Calculated properties

With r²SCAN, we obtain for GaLi3N4Y2 (P-3m1) a net spin moment of 0.0 Bohr magnetons per atom.
Calculations on Hf2NTi (Immm) with r²SCAN yield a net spin moment of 0.0 Bohr magnetons per atom.
With r2SCAN+rVV10, we obtain for ordered Hf0.2Ti0.8Se2 (P-3m1) a net spin moment of 0.0 Bohr magnetons per atom.
Calculations on BiIn3Zr12 (Pmmm) with r²SCAN yield a net spin moment of 0.2 Bohr magnetons per atom.
With r²SCAN, we obtain for Ca2MgO6Pt (P21/c) a net spin moment of 0.2 Bohr magnetons per atom.
Calculations on Zr3TiCu2 (P4mm) with r²SCAN yield a net spin moment of 0.0 Bohr magnetons per atom.
With r2SCAN+U, we obtain for Co6O24P7 (P21/m) a net spin moment of 0.0 Bohr magnetons per atom.
Calculations on Co7W (Fm-3m) (+1% equibiaxial strain in (001)) with HSE06 yield a net spin moment of 1.6 Bohr magnetons per atom.
With PBEsol, we obtain for AuCuFePt (I-4m2) a net spin moment of 0.9 Bohr magnetons per atom.
Calculations on CaN2Sn (Pca21) with r2SCAN+rVV10 yield a net spin moment of 0.0 Bohr magnetons per atom.
Calculations on B2KNbO6 (Pmn21) with PBE0 yield a net spin moment of 0.0 Bohr magnetons per atom.
Calculations on F5O7V6 (P1) with r2SCAN+U yield a net spin moment of 0.6 Bohr magnetons per atom.
Calculations on Bi2MnSe4 (C2/m) with r²SCAN yield a net spin moment of 0.0 Bohr magnetons per atom.
Calculations on CdCl2Fe2I6 (P-3) with r2SCAN+U+rVV10 yield a net spin moment of 0.0 Bohr magnetons per atom.
With r²SCAN, we obtain for Ba3Ge13Sr4 (P21/m) a net spin moment of 0.0 Bohr magnetons per atom.
With r²SCAN, we obtain for CsTlPdF6 (Imma) a net spin moment of 0.0 Bohr magnetons per atom.
With r2SCAN+U, we obtain for rock-salt CeO a net spin moment of 0.0 Bohr magnetons per atom.
Calculations on SnTe4Tl2U (P2/m) with r2SCAN+rVV10 yield a net spin moment of 0.0 Bohr magnetons per atom.
Calculations on Co2NiInC (P4/mmm) with r²SCAN yield a net spin moment of 0.0 Bohr magnetons per atom.
Calculations on SiF2 (Cmcm) with HSE06 yield a net spin moment of 0.0 Bohr magnetons per atom.
With BLYP, we obtain for omega-Fe a net spin moment of 2.5 Bohr magnetons per atom. Experiment gives Fe (Im-3m) a saturation moment per atom of 2.221 μB (extrapolated to 0 K).
Calculations on Ba2Rh (C2/m) with r2SCAN+rVV10 yield a net spin moment of 0.0 Bohr magnetons per atom.
With r2SCAN+rVV10, we obtain for BiMnRbTe3 (P21/m) a net spin moment of 0.0 Bohr magnetons per atom.
Calculations on MgMnO2 (Fd-3m) with r2SCAN+U yield a net spin moment of 0.0 Bohr magnetons per atom.
With r²SCAN, we obtain for FeCo2Si3 (P212121) (remark: the magnetic order is undecided) a net spin moment of 0.3 Bohr magnetons per atom.
With r2SCAN+U, we obtain for FeO7P2 (P21/m) a net spin moment of 0.6 Bohr magnetons per atom.
Calculations on Br6GeMn2 (C2/m) with rVV10 yield a net spin moment of 1.1 Bohr magnetons per atom.
With PBEsol+SOC, we obtain for Fe2NiPt5 (I4/mmm) (-3.6% equibiaxial strain in (001)) a net spin moment of 1.1 Bohr magnetons per atom.
Calculations on VNi6Al3 (P21/m) with r²SCAN yield a net spin moment of 0.0 Bohr magnetons per atom.
Calculations on Cr2CuS4 (I41/amd) (-1% equibiaxial strain in (001)) with optB88-vdW yield a net spin moment of 0.7 Bohr magnetons per atom. When unstrained Cr2CuS4 (Fd-3m) is measured, the saturation moment per atom is 0.6571 μB (polycrystal, 4.2 K, pendulum magnetometer).
Calculations on Co6In5Mn (Cmmm) with r²SCAN yield a net spin moment of 0.0 Bohr magnetons per atom.
Calculations on MnPt (P4/mmm) with LDA yield a net spin moment of 0.0 Bohr magnetons per atom.